DFT results

crystal & space group & system & experimental value & theory & result \\
\hline
Ga$_2$Ca$_3$Ge & #63 & - & - & r2SCAN+rVV10 & volume 25.4 Å³ per atom \\
Co$_4$MnP & #63 & - & - & DFT (r2SCAN) & largest atomic moment 3.26 μB; magnetisation 1.65 T; size of the spin polarisation at Fermi level 54 %; lead of parallel spins over the best other order 56.9 meV per magnetic atom \\
Zn$_2$CaP$_2$ & #164 & - & volume 19.31 Å³/atom (diffraction) & revTPSS & volume 18.7 Å³ per atom \\
NbTaC$_2$ & #123 & - & - & DFT (r2SCAN) & lattice constant a 3.166 Å; lattice constant c 4.459 Å; density 11.06 g/cm³; mean distance to the nearest neighbour 2.229 Å \\
rhombohedral Al$_4$C$_3$ & - & P = 12 GPa & - & hybrid DFT (HSE06) & calculated smallest direct gap 2.939 eV \\
TlGe$_2$I$_5$ & #140 & - & - & DFT (r2SCAN) & density 5.40 g/cm³; energy above competing phases 56 meV/atom; cohesive energy 2.38 eV/atom \\
Sb$_2$SeTe$_2$ & #160 & 2D form, 2-layer stack & - & PET-MAD-S 1.6+D3(BJ) (machine-learned potential) & cleavage energy 0.39 J/m² \\
Ac2BiTe & R-3m & - & - & DFT (r2SCAN) & density 8.32 g/cm³; energy above competing phases -3 meV/atom; cohesive energy 4.46 eV/atom; states at Fermi level 0.42 per eV per atom \\